Simulation summary

[DFT-r2SCAN] Ac2HgO4 (space group C2/m): 2p orbital population per O atom (occupied states) = 4.8, O 2p-band center vs. VBM (occupied states) = -1.41 eV
[DFT-HSE06] ZnTe (space group F-43m), O on Te's site: acceptor ionization energy (0/-1) = 1.84 eV, trap depth Ec − Et (0/-1) = 0.48 eV, trap level Et − Ev (-1/-2) = 2.22 eV, trap depth Ec − Et (-1/-2) = 0.10 eV
[DFT-HSE06] Na3Ti2VSe6 (space group C2/m): calculated energy gap = 0.87 eV
[r2SCAN+U+rVV10] TlCuBr5 (space group C2/c): energy above the convex hull = 97 meV atom⁻¹, ρ = 4.93 g/cm³, formation energy E_f calculated with spin–orbit coupling (SOC) = -0.417 eV per atom
[DFT-r2SCAN] Y2Rh5Zn2In (space group P4/mbm): unscreened Drude plasma frequency ħω_p = 4.20 eV, lowest principal unscreened plasma frequency = 3.15 eV, first (lowest) plasmon energy = 11.70 eV, plasmonic FOM (−Re ε/Im ε) at 633 nm = 0.33, solar absorptivity of the opaque material = 41 %, luminous transmittance of a 10 nm thick film = 31 %
[DFT-HSE06] Rb3Mn2Br5Cl2 (space group I4/mmm): calculated energy gap = 4.62 eV
[r2SCAN+rVV10 with HSE06 band edges] CaAs (space group P-62m), Sn-for-As substitution, 4h (1/3, 2/3, z) site with z = 0.22, growth conditions minimizing the defect formation energy (remark: further charges may be stable): energy of formation for net charge +2 with the electron chemical potential at the VBM = 2.03 eV, energy of formation for net charge +1 with the electron chemical potential at the VBM = 1.56 eV, energy of formation for net charge 0 with the electron chemical potential at the VBM = 1.67 eV, energy of formation for net charge -1 with the electron chemical potential at the VBM = 2.12 eV
[DFT-r2SCAN] Cu2TeSe3 (space group Cc): LTC in the direction of easiest heat flow at 300 K from the phonon Boltzmann equation at the r2SCAN level = 1.12 W/m·K
[DFT-HSE06] 4Hb-TaSe2 (space group P63/mmc): calculated energy gap = 0.00 eV; vs expt.: TaSe2 (2H, P63/mmc): band gap 0 eV (a metal, no gap)
[DFT-r2SCAN] MgCu2/AlN(0001) stack: interfacial energy γ = 1.76 J m-2
[HSE06+BSE] Y2LuAlO6 (space group R-3), -2% (10-10) biaxial strain: real part of the complex refractive index at 589 nm with excitonic effects = 2.094
[HSE06 with spin-orbit coupling] Sb4Te5Se (space group Cm): calculated energy gap = 0.00 eV
[r2SCAN+rVV10] cubic LaMg(100)/cubic CaTe(100) interface (remark: this method failed a lab check: work of separation): ideal work of separation = 0.81 J m-2
[DFT-r2SCAN] BaB2O4 (barium borate) (space group R-3c), (10-110) slab, outermost layer O, subsurface BO: surface energy per unit area = 0.38 J m-2
[PET-OMat-S (machine-learned potential)] Co2C (space group Pnnm): mean atomic volume = 9.1 Å³/atom; vs expt.: volume 9.38 Å³/atom (diffraction)
[RPBE] (1 0 -2) Rh7In3 surface (space group P21/m) (remark: on (10−2), next to Rh): DFT-RPBE CO2 dissociation barrier starting from the gas-phase molecule = 1.152 eV, transition-state energy ETS for dissociative adsorption of CO2 with the RPBE functional = 1.15 eV
[DFT-r2SCAN] Sn2Ge2STe3 (space group R3m), -1.5% (0001) biaxial strain (remark: without LO-TO splitting): top zone-centre optical mode = 220 cm⁻¹
[r2SCAN with HSE06 band edges] MgZnS2 (space group Pmc21), S self-interstitial: number of unpaired spins in charge state +2 = 0.00, number of unpaired spins in charge state +1 = 1, number of unpaired spins in charge state 0 = 0.00, number of unpaired spins in charge state -2 = 0.00
[r2SCAN+rVV10] Fr2KInAs2 (space group Ibam): formation energy per atom = -0.62 eV per atom
[r2SCAN + SOC] NaLi2AsO4 (space group Pmn21), hole-type charge carriers (remark: The holes are so heavy that they may hop rather than move in bands, which the calculation assumes): maximum power factor per unit relaxation time (PF/τ) at 300 K = 11 ×10¹⁰ W/(m K² s), maximum power factor per unit relaxation time (PF/τ) at 600 K = 15 ×10¹⁰ W/(m K² s), maximum power factor per unit relaxation time (PF/τ) at 900 K = 15 ×10¹⁰ W/(m K² s)
[r2SCAN+rVV10] zinc-blende GeSi (space group F-43m), (100) surface (remark: may be polar): surface energy per unit area = 1.47 J m-2
[DFT-r2SCAN] La2Cu2Ge3 (space group Cmcm): interband ε2 at 3 eV = 16, interband ε2 at 5 eV = 11
[DFT-r2SCAN] GeIrO4 (space group Cmmm) (remark: the magnetic order is undecided): largest atom-resolved magnetic moment = 0.36 μ_B, saturation magnetisation μ_0M_s = 0.00 T, unsigned degree of spin polarisation at EF = 0.00 %, energy of the lowest non-ferromagnetic order relative to the ferromagnetic state = -4 meV per magnetic atom
[r2SCAN+rVV10] Rb3Sm2ErS6 (space group C2/m) (remark: 4f levels left out): calculated energy gap = 2.56 eV
[Boltzmann equation in PET-MAD, on a structure that the potential relaxed and DFT didn't, with Sn's mass set to 207.2] Al2SnO4 (space group Ama2), temperature: 300, mass of: Sn, mass: 207.2: wave-like tunneling fraction of κL at 300 K from the Boltzmann transport equation with a machine learning potential and one element's atomic mass altered = 6.14 %, MLP-BTE ratio of four-phonon to total scattering for heat-conducting modes at T = 300 K, with the mass of one atomic species altered = 6.8 %, phonon MFP at 50% κL accumulation at 300 K from the MLIP-based BTE with the atomic mass of one element modified = 22.5 nm, lattice thermal conductivity along the a axis at 300 K from the Boltzmann transport equation using a machine learning interatomic potential, with the mass of one element altered = 4.09 W/m·K, κph,b (300 K, BTE with an ML potential, modified mass for one atomic species) = 5.32 W/m·K, phonon thermal conductivity in the c direction at 300 K from the Boltzmann transport equation using a machine-learned interatomic potential, with one element's mass altered = 4.95 W/m·K
[DFT-r2SCAN] Li2MnSnS4 (space group Pc), at 300 K: frequency at 50% cumulative lattice thermal conductivity = 39 cm⁻¹, frequency at 90% cumulative lattice thermal conductivity = 92 cm⁻¹
[DFT-r2SCAN] KV2TeO8 (space group C2/m): ratio of absorption cross-section to particle volume for a small sphere suspended in water at wavelengths of 400 to 700 nm = 3.9 μm²/μm³, ratio of absorption cross-section to particle volume for a small sphere suspended in water at wavelengths of 700 to 1350 nm = 5.7 μm²/μm³
[HISS] In2PtAg (space group P4/mmm) (remark: doubtful): mean Fermi speed = 11.27 10⁵ m/s
[SevenNet-l3i5+D3(BJ) (machine-learned potential)] Cs2OsO2Cl4 (space group C2/m): mean atomic volume = 27.2 Å³/atom
[DFT-r2SCAN] NiRuZnSn (space group F-43m): ε′(633 nm) = -4.0, absorptive part ε2 of the complex permittivity for 633 nm light = 14
[r2SCAN+U shifted to the HSE06 gap] Fe9(PO4)8 (space group P-1): refractive index extrapolated to infinite wavelength = 1.83, high-frequency dielectric constant = 3.34, n(589 nm) = 1.86, long-wavelength Δn = 0.046, Δn(589 nm) = 0.226, direct-transition absorption onset at α = 1 × 10⁴ cm⁻¹ = 1.95 eV
[DFT-r2SCAN] Ni3Ir2Ga3 (space group Cmmm): interband ε2 at 0.5 eV = 58, interband ε2 at 0.75 eV = 48, interband ε2 at 1 eV = 39, interband ε2 at 1.25 eV = 37, interband ε2 at 1.5 eV = 31, interband ε2 at 2 eV = 23